With r²SCAN+rVV10, we obtain for CuGaGeP3 [P-1] a volume per atom of 18.7 Å3/atom.
With r2SCAN, we obtain for K2Mg(SeO4)2·6H2O [P21/c] a volume per atom of 11.1 Å3/atom.
Calculations on YNi3CuAl [P2/m] with r2SCAN yield a volume per atom of 14.1 Å3/atom.
Calculations on Cd2CrF8Na [Cmmm] with r²SCAN+U yield a volume per atom of 13.9 Å3/atom.
With r2SCAN, we obtain for Cu6Fe2S8Sn [P-4m2] a volume per atom of 17.9 Å3/atom. Measurements on it find a volume of 18.22 Å³/atom (diffraction).
Calculations on As2La2Pt [P63/mmc] ((0001) biaxial strain, ε = -1.5%) with PET-OMAD-S (machine-learned potential) yield a volume per atom of 24.3 Å3/atom.
With r2SCAN, we obtain for Pt5S [C2/m] a volume per atom of 15.7 Å3/atom.
Calculations on Ba6Ag2As [P21/c] with r2SCAN yield a volume per atom of 48.8 Å3/atom.
Calculations on MgAs2 [I4122] (at 2 GPa) with mBEEF yield a volume per atom of 23.1 Å3/atom.
With r2SCAN, we obtain for CuNdS2 [P21/c] a volume per atom of 19.9 Å3/atom. As measured, it has a volume of 19.83 Å³/atom (diffraction).
Calculations on ordered Sr2InCu3Sn1.5Ge2.5 [Fmm2] with PET-MAD-S 1.6 (machine-learned potential) yield a volume per atom of 21.0 Å3/atom.
Calculations on Ba3Bi3La [R3c] with HSE06 yield a volume per atom of 40.9 Å3/atom.